First-principles data

Compound & Symmetry & Case & Theory & Remark & Result & experiment \\
\hline
SrSe2 & I4/mcm, tetragonal & - & HSE06 + spin-orbit coupling & - & thermoelectric power of the undoped crystal at 900 K with density-of-states scattering 631 μV/K & - \\
Ba2CdNbO6 & Fm-3m, cubic & - & G₀W₀@r2SCAN & - & reduction in band dispersion at EF by G₀W₀ corrections to r²SCAN 0.00 %; occupied band width W_occ (G0W0 starting from r²SCAN) 5.32 eV; G0W0 quasiparticle weight at the Fermi level (r2SCAN starting point) 0.53 & - \\
YCo3B2 & P6/mmm, hexagonal & - & r2SCAN meta-GGA & - & (ρλ)_max (worst transport axis) 42.2 ×10⁻¹⁶ Ω m² & - \\
samarium oxybromide & P4/nmm, tetragonal & - & r2SCAN+rVV10 & - & enthalpy of formation -3.25 eV per atom & formation enthalpy -941.3 kJ/mol (with estimated heat capacities, at 298 K, by Knudsen effusion) \\
Sc3MgCu4 & R-3m, rhombohedral & - & r2SCAN meta-GGA & - & magnetization M 0.00 μB per atom & - \\
Pb4SnTe5 & R-3m, rhombohedral & under biaxial strain of -1% in the (0001) plane & GFN1-xTB (tight binding) & - & lowest Γ-point phonon frequency excluding acoustic modes (imaginary reported as negative) 46.85 cm⁻¹ & - \\
GaAl7N8 & Cm, monoclinic & - & r2SCAN meta-GGA & - & u_rms(Ga) along a at 298 K 0.056 Å; b-axis RMS displacement of Ga at 298 K 0.055 Å; u_rms of Ga along c at 298 K 0.055 Å; u_rms(Al) along a at 298 K 0.057 Å; b-axis RMS displacement of Al at 298 K 0.055 Å; u_rms of Al along c at 298 K 0.056 Å & - \\
CaZn2Al & Cmcm, orthorhombic & - & r2SCAN meta-GGA & - & elastic constant C44 40.9 GPa; elastic constant C55 52.8 GPa; elastic constant C66 35.4 GPa & - \\
Y3Mg3Zn2Ga & P-62m, hexagonal & - & r2SCAN meta-GGA & - & ε2 at 0.5 eV excluding the intraband (Drude) term 60; ε2 at 0.75 eV excluding the intraband (Drude) term 32; ε2 at 1 eV excluding the intraband (Drude) term 31; ε2 at 1.25 eV excluding the intraband (Drude) term 34; ε2 at 1.5 eV excluding the intraband (Drude) term 28; ε2 at 2 eV excluding the intraband (Drude) term 22 & - \\
PaSbS4 & C2/m, monoclinic & - & r2SCAN+rVV10 & - & in-plane electron effective mass 2.1 m_e; electron effective mass for density of states calculations 7.2 m_e; 300 K effective density of conduction-band states NC 4.8e+20 per cm³; energy separation to the next conduction band 0.13 eV; mh* 0.73 m_e; hole effective mass parallel to the layers 0.56 m_e & - \\
glassy In2O3-GeO2-SnO2-SiO2 (30.8 mol% GeO2, 18.2 mol% SnO2 and 11.2 mol% SiO2, balance In2O3) & - & - & r2SCAN+rVV10 & a learned potential made the glass & optical relative permittivity ε_opt 3.91; static dielectric constant ε0 12.6 & - \\
K2Dy4Cu4Se9 & C2/m, monoclinic & - & r2SCAN meta-GGA & - & elastic constant C44 26.5 GPa; elastic constant C55 27.0 GPa; elastic constant C66 34.4 GPa; elastic constant C15 4.8 GPa; elastic constant C25 0.7 GPa; elastic constant C35 -2.4 GPa & - \\
AgCu4CoSn2 & Pmm2, orthorhombic & +2% (010) biaxial strain, out-of-plane dimension fixed & SevenNet-l3i5 (machine-learned potential) & - & strain energy per atom 8.530 meV atom⁻¹; half-trace of the in-plane stress tensor (compression negative) 4.338 GPa & - \\
NaErO2 & C2/c, monoclinic & - & r2SCAN meta-GGA & - & CBM effective mass 0.42 m_e & - \\
Rb2TcBr5F & I4mm, tetragonal & - & r2SCAN+rVV10 & - & average spin moment per Tc atom including induced moments 3 μB & - \\
Cu2HgGeTeS3 & Cm, monoclinic & electrons in the conduction band & HSE06 + spin-orbit coupling & - & absolute Seebeck coefficient S(T = 300 K) at doping level N = 1e+18 cm⁻³ -234 μV/K; absolute Seebeck coefficient S(T = 300 K) at doping level N = 1e+19 cm⁻³ -88 μV/K; absolute Seebeck coefficient S(T = 300 K) at doping level N = 1e+20 cm⁻³ -44 μV/K & - \\